Simulation summary

ZnIn2SnSb4 (Amm2); PET-OMAD-S+D3(BJ) (machine-learned potential); average volume per atom: 31 Å³/atom
RhPd6Ag7Zn6 (Cm); r2SCAN; average volume per atom: 15 Å³/atom
C4H6O2 (P2_1/c), at 6 gigapascals; rVV10; average volume per atom: 7 Å³/atom; vs observed: C4H6O2 (P21/c) at ambient pressure: volume 8.96 Å³/atom (180 K, diffraction)
Ba6Zn2Al (Immm); r2SCAN; average volume per atom: 44 Å³/atom
MnCo2In (Fm-3m); PBEsol; average volume per atom: 13 Å³/atom
In5NPSb3 (Cm); r2SCAN; average volume per atom: 28 Å³/atom
LiAgGeO2 (P1); r2SCAN; average volume per atom: 11 Å³/atom
Y2Mn2O5 (Cm); r²SCAN+U; average volume per atom: 14 Å³/atom
KSnS3 (P-1), (001)-plane biaxial strain: -4.5%; r2SCAN; average volume per atom: 27 Å³/atom
full-Heusler Ni2ZrSn; vdW-DF3-opt2; average volume per atom: 15 Å³/atom; vs observed: volume 15.38 Å³/atom (diffraction)
KMnBiCl6 (P312), AFM, alternating (10-10) planes; r2SCAN; average volume per atom: 30 Å³/atom
CrWB8 (Pmn2_1), superlattice with 2/2 periodicity; PBEsol; average volume per atom: 8 Å³/atom
Ag2HgSnSe2S2 (C2); r²SCAN+rVV10; average volume per atom: 26 Å³/atom
CuNiSnO4 (Imma); r²SCAN+U; average volume per atom: 11 Å³/atom
Pd3Cu2 (R-3m), at 8 gigapascals; HISS; average volume per atom: 13 Å³/atom
CaPd2O2(SeO4) (P-1); r2SCAN; average volume per atom: 14 Å³/atom
LaCN2F (Cmcm); r2SCAN; average volume per atom: 13 Å³/atom
8H-ZnS, (11-20)-plane biaxial strain: +2.4%; MACE-MPA-0 (machine-learned potential); average volume per atom: 21 Å³/atom; vs observed: unstrained ZnS (8-layer polytype, P63mc): volume 19.71 Å³/atom (diffraction)
Sc5AsO4 (Immm); HSE06; average volume per atom: 13 Å³/atom
Pt6SbAsTe2 (P-6m2); r²SCAN+D4; average volume per atom: 19 Å³/atom
ordered Ga0.5Al0.5As0.25Sb0.75 (P3m1), (11-20)-plane biaxial strain: -1%; PBEsol; average volume per atom: 27 Å³/atom
Ti2S (P6_3/mmc); r²SCAN-L; average volume per atom: 16 Å³/atom; vs observed: Ti2S (Pnnm): volume 14.72 Å³/atom (diffraction)
Mg2SnI6 (C2/m); r²SCAN+rVV10; average volume per atom: 37 Å³/atom
ZnPbTe2 (P4/mmm); PBEsol; average volume per atom: 28 Å³/atom
ordered K0.5Na0.5SnBr3 (R3); r2SCAN; average volume per atom: 37 Å³/atom
CaCu2AgAs2 (P-3m1); r2SCAN; average volume per atom: 18 Å³/atom
NbW3 (Fm-3m); r2SCAN; average volume per atom: 16 Å³/atom
PdZn3 (I4/mmm); r2SCAN; average volume per atom: 14 Å³/atom
Ti2Si (I4/mcm); LDA; average volume per atom: 15 Å³/atom
Gd2Zn2O5 (Pm); r2SCAN; average volume per atom: 13 Å³/atom
SiC (P3m1), +2% strain applied along the [1-100] axis; Vashishta (force field); average volume per atom: 10 Å³/atom; vs observed: unstrained SiC (27-layer polytype, R3m): volume 10.34 Å³/atom (diffraction)
NaAg2AlF6 (Fm-3m), at 1.5 GPa; r2SCAN; average volume per atom: 12 Å³/atom